Simulation summary

1. Ir3 Re1 Y2 in R-3m, rhombohedral: DFT (r2SCAN) bulk modulus B0 212 GPa
2. β-gallium telluride, uniaxial strain ∥ [1-100]: +2.4%: HSE06+D3 mean atomic volume 31.5 Å3/atom [measured: unstrained GaTe (C2/m): volume = 29.94 Å³/atom (diffraction)]